Computed values

When CdZn₃O₄ in Pm-3m, no. 221 is calculated with HSEsol, the calculated electronic band gap is 0.94 eV. As measured, CdZn3O4 (alloy, P63mc) has a band gap of 2.46 eV (film, near-band-edge luminescence).
We ran HISS on Sn₂CdPbSe₄ in P2/m, no. 10 (under uniaxial strain of -1.5% in the [100] direction) and found that its calculated electronic band gap is 0.00 eV.
We ran HSE06 on TiMgLa₂Ba₂O₈ in Cmmm, no. 65 and found that its calculated electronic band gap is 4.33 eV.
We ran SOGGA on the (0001) surface of RhPt3Sb8 in R-3 (3.7 Å film) and found that its calculated electronic band gap is 0.00 eV.
When Li2BaSiSe4 in I-42m is calculated with HSE06, the calculated electronic band gap is 2.81 eV. Measurements on Li2BaSiSe4 (I-42m) find a band gap of 2.47 eV (tetragonal).
We ran r2SCAN on mercury(II) tellurite in P-1, no. 2 and found that its calculated electronic band gap is 2.62 eV.
We ran HSE06 on NiCeAsO in P4/nmm, no. 129 and found that its calculated electronic band gap is 0.00 eV. As measured, it has a band gap of 0 eV (a metal, no gap).
When Hg₂Cd₃SeTe₄ (11-20) in R3m, no. 160 (9.1 Å slab) is calculated with r2SCAN, the calculated electronic band gap is 1.38 eV.